{"compound": "Co2PbRbCl8", "space_group": "No. 148", "method": "r2SCAN+U+rVV10", "μ0M [T]": 0.24, "spin polarization ratio at the Fermi level [%]": 18}
{"compound": "CrSbSe3", "space_group": "No. 62", "experiment": "band gap 0.7 eV (polycrystal, resistivity against temperature)", "method": "HSE06", "calculated bandgap energy [eV]": 1.2}
{"compound": "WO3", "space_group": "No. 57", "method": "r2SCAN", "b-axis hole mass mh,b [m_e]": 0.89, "m*h,∥c [m_e]": 1.3}
{"compound": "C14H8S4", "space_group": "P-1", "method": "r2SCAN+rVV10 shifted to the HSE06 gap", "static index of refraction (electronic only)": 2.03, "electronic part of the relative permittivity (εel)": 4.10, "real part of the complex refractive index at 589 nm": 2.14, "Δn (long-wavelength limit)": 0.653, "birefringence value (Δn) at λ = 589 nm": 0.806, "Vd": 9.0}
{"compound": "AgZrNb", "space_group": "No. 107", "method": "WC", "calculated bandgap energy [eV]": 0.0}
{"compound": "MnRaSeO6", "space_group": "No. 149", "system": "external pressure of 6 GPa", "method": "HSE06", "calculated bandgap energy [eV]": 3.4}
{"compound": "CsNa2BS3", "space_group": "Pmmn", "method": "r2SCAN+rVV10", "energy above hull (E_hull) [meV per atom]": 0.0, "cohesive energy Ec [eV per atom]": 3.84, "volumetric mass density [g/cm³]": 2.77}
{"compound": "ZnHf4N3", "space_group": "P63/mmc", "method": "r2SCAN", "density of electronic states at εF [per eV per atom]": 0.32}
{"compound": "C7H4N3OTl", "space_group": "No. 14", "method": "r2SCAN+rVV10 shifted to the HSE06 gap", "refractive index for 589 nm light polarised at an angle of 13° to the a-axis": 1.80, "index of refraction for b-polarized light (589 nm)": 2.23, "n(589 nm) at 25° from c": 2.23}
{"compound": "berthierite (FeSb2S4)", "space_group": "No. 62", "method": "r2SCAN", "electron DOS effective mass [m_e]": 2.2, "CB effective density of states at 300 K [per cm³]": 8.4e+19, "energy separation to the next conduction band of the same spin [eV]": 0.00, "valence-band hole effective mass [m_e]": 21, "hole DOS mass mdh [m_e]": 14, "Nv at 300 K [per cm³]": 1.4e+21}
{"compound": "Ga2CuPdY", "space_group": "No. 119", "method": "r2SCAN", "remark": "metallic, and in good metals electrons carry most of the heat", "B/G": 3.69, "speed of sound (longitudinal) [km/s]": 4.42, "S-wave velocity VS [km/s]": 1.97, "average elastic wave velocity vm [km/s]": 2.22, "Debye temp. [K]": 254, "minimum lattice contribution to the thermal conductivity [W m⁻¹ K⁻¹]": 0.69}
{"compound": "CrNi2Rh", "space_group": "P4/mmm", "method": "r2SCAN", "avg. Bader vol. (Cr) [Å^3]": 9.7, "avg. Bader vol. (Ni) [Å^3]": 11.3, "avg. Bader vol. (Rh) [Å^3]": 15.4}
{"compound": "MgYKCl6", "space_group": "No. 163", "method": "r2SCAN + SOC", "r²SCAN energy gap with spin-orbit interaction [eV]": 5.75}
{"compound": "ZnAgLaAs2", "space_group": "No. 11", "method": "r2SCAN", "r2SCAN electronic dielectric constant": 15.38}
{"compound": "V2NbC", "space_group": "No. 63", "method": "r2SCAN", "CIELAB lightness": 78, "CIELAB a*": 1, "b*": 0.00, "chroma C*": 1}
{"compound": "LiTaO3", "space_group": "R-3c", "system": "+2.25% shear strain between [0001] and [1-100]", "experiment": "unstrained LiTaO3 (R3c): band gap 4.7 eV", "method": "evGW0@r2SCAN", "calculated bandgap energy [eV]": 4.9}
{"compound": "Ba2Mg2Ga", "space_group": "C2/c", "method": "r2SCAN", "Mg NQCC (absolute value) [MHz]": 6.17, "highest ν_NQR(Mg) [MHz]": 1.77, "electric field gradient Vzz at Ga [×10²¹ V/m²]": -1.92, "electric field gradient asymmetry η at the gallium nucleus": 0.14, "Ga NQCC (absolute value) [MHz]": 7.93, "highest ν_NQR(Ga) [MHz]": 3.98}
{"compound": "Bi2S3", "space_group": "No. 166", "method": "r2SCAN+rVV10 and r2SCAN", "vibrational frequency with the highest IR intensity [cm^-1]": 106, "integrated molar absorption coefficient of the strongest IR band [km/mol]": 3618, "sum of infrared (IR) band intensities [km/mol]": 4113, "largest ωLO among the polar modes [cm^-1]": 264}
{"compound": "ZnCo5Mn4", "space_group": "No. 123", "method": "r2SCAN", "elastic constant C11 [GPa]": 286, "elastic constant C12 [GPa]": 142, "elastic constant C13 [GPa]": 142, "elastic constant C33 [GPa]": 266, "elastic constant C44 [GPa]": 136, "elastic constant C66 [GPa]": 147}
{"compound": "Ni2NbCd", "space_group": "No. 123", "method": "r2SCAN+rVV10", "electronic DOS in a window of about ±0.2 eV centered on the Fermi energy [states/eV per atom]": 0.679}
{"compound": "Fm-3m Li2Se (110) contacted by C2/m NbAs2 (001)", "method": "r2SCAN+rVV10 with HSE06 band edges", "remark": "this method failed a lab check: a barrier's change between two metals on one substrate", "barrier height ΦBn [eV]": 1.25, "barrier height ΦBp [eV]": 2.43}
{"compound": "Au5Sr2Sb3", "space_group": "No. 72", "method": "r2SCAN+rVV10", "density of electronic states at εF [per eV per atom]": 0.33}
{"compound": "GaMoTa", "space_group": "No. 107", "method": "r2SCAN", "shortest Ta–Mo bond length [Å]": 2.75, "shortest Mo–Ga bond length [Å]": 2.77}
{"compound": "IrO2H5Cl6", "space_group": "No. 15", "method": "r2SCAN+rVV10", "shortest O–H bond length [Å]": 0.98, "shortest H–Cl bond length [Å]": 2.20, "shortest Ir–Cl bond length [Å]": 2.27}
{"compound": "Ir8Ca4As7", "space_group": "No. 11", "system": "193Ir Mössbauer spectrum", "method": "r2SCAN", "mean isomer shift δ with respect to metallic iridium [mm/s]": -0.58}
{"compound": "Hf2TaW2N5", "space_group": "P3m1", "method": "r2SCAN", "volumetric mass density [g/cm³]": 14.82, "nearest-neighbor distance averaged over all atoms [Å]": 2.199, "lattice parameter a [Å]": 2.961, "c lattice constant [Å]": 14.39, "average of the 6 shortest interatomic distances from the Hf site [Å]": 2.291}
{"compound": "Cs2SiTe4", "space_group": "No. 12", "method": "r2SCAN+rVV10", "VB1–VB2 splitting [eV]": 0.09}
{"compound": "Ba2YbSbO6", "space_group": "Fm-3m", "system": "(110) surface, ending in 2 O over Ba2YbSbO2, from the bulk band edges", "method": "r2SCAN", "surface electron affinity (EA) [eV]": 4.9}
{"compound": "monolayer PtTe2 on TiTe2", "method": "r2SCAN+rVV10", "energy per unit area to separate the interface into unrelaxed slabs [J m-2]": 0.277, "sheet-to-surface distance [Å]": 3.56, "contact work function [eV]": 5.03, "sheet-induced vacuum level shift [eV]": -0.289}
{"compound": "C9H20N2O4", "space_group": "No. 4", "method": "r2SCAN+rVV10", "calculated minimum direct band gap [eV]": 5.49}
{"compound": "Mn4NiPd5", "space_group": "C2/m", "method": "r2SCAN", "avg. Bader charge (Mn) [e]": 0.81, "avg. Bader charge (Ni) [e]": -0.19, "avg. Bader charge (Pd) [e]": -0.61}
{"compound": "F-43m ZnSe (110)/I-42d CuInSe2 (110) junction", "method": "r2SCAN+rVV10", "work of separation W_sep [J m-2]": 1.05, "shortest distance across the interface [Å]": 2.40, "interfacial dipole [eV]": -0.0260}